We ran r2SCAN+rVV10 on a CdTe(111)B/Bi2Te3(0001) junction and found that its work of separation is 0.404 J/m² and its shortest distance across is 3.16 Å.

When tetragonal InPr2Ge2 in P4/mbm, no. 127 is calculated with DFT-r2SCAN, the absorption of a small sphere in water (400 to 700 nm) is 13 μm²/μm³ and the absorption of a small sphere in water (700 to 1350 nm) is 4.1 μm²/μm³.

When Y4CI5 in C2/m is calculated with r2SCAN+rVV10, the permittivity at 633 nm (ε1) is 5.2 and the permittivity at 633 nm (ε2) is 5.0.

We ran DFT-r2SCAN on tetragonal InYCa2 in P4mm, no. 99 and found that its energy of formation is -0.3 eV per atom.

We ran derived from r2SCAN and from the RPA on formation and cohesion (on r2SCAN's orbitals) on tetragonal dititanium nitride in P4/nmm, no. 129 and found that its excess of the RPA's formation energy over the functional's is 0.111 eV per atom.

We ran DFT-r2SCAN on tetragonal FeK3O2 in P41212, no. 92 and found that its energy above hull is 36 meV/atom, its cohesive energy is 3.39 eV/atom and its density is 2.56 g/cm³.

We ran r2SCAN with HSE06 band edges on a vacant Mg site in cubic Mg3Si6P8 in P4332, no. 212 (Wyckoff 8c, x = 0.49, y = 0.49, z = 0.49, in the chemical potential limit that most favors the defect) (remark: further charges may be stable) and found that its formation energy with Fermi level at valence band top (charge -2) is 4.85 eV.

We ran r2SCAN+rVV10 on a Pd(100)/WO3(001) junction (remark: this method failed a lab check: work of separation) and found that its work of separation is 0.829 J/m².

When the 119Sn Mössbauer effect in tetragonal SnAlSe2 in I4/mcm, no. 140 is calculated with r2SCAN+rVV10, the isomer shift against CaSnO3 or SnO2 (Sn) is 3.42 mm/s, the quadrupole splitting (Sn) is 3.06 mm/s, the field gradient Vzz (Sn) is -36.9 ×10²¹ V/m² and the field gradient's asymmetry (Sn) is 0.00.

We ran r2SCAN + SOC on mobile holes (h⁺) in orthorhombic ordered ZrSe0.5S1.5 in Pmn21, no. 31 (remark: The undoped crystal's own electrons and holes change the coefficient by 10 μV/K or more up to 10¹⁸ per cm³ at 900 K, and the second set's often at heavier doping and lower temperature too. Those values hang on the gap, and on giving electrons and holes the same relaxation time. r2SCAN usually makes a gap too narrow. HSE06 gives these bands a gap of 1.45 eV) and found that its Seebeck coefficient at 300 K (doping 1e+18 per cm³) is 519 μV/K, its Seebeck coefficient at 300 K (doping 1e+19 per cm³) is 329 μV/K, its Seebeck coefficient at 300 K (doping 1e+20 per cm³) is 171 μV/K and its Seebeck coefficient at 300 K (doping 1e+21 per cm³) is 49 μV/K.

In experiments on unstrained TiO2 (anatase, I41/amd), the band gap is 3.2 eV. We ran DFT-HSE06 on TiO2 in Pna21 (+1% uniaxial strain along [010]) and found that its calculated band gap is 4.9 eV.

We ran HSE06 + SOC on orthorhombic Pd3Cs2Se4 in Fmmm, no. 69 and found that its undoped Seebeck coefficient (a, 900 K) is -148 μV/K, its undoped Seebeck coefficient (b, 900 K) is 147 μV/K and its undoped Seebeck coefficient (c, 900 K) is -1043 μV/K.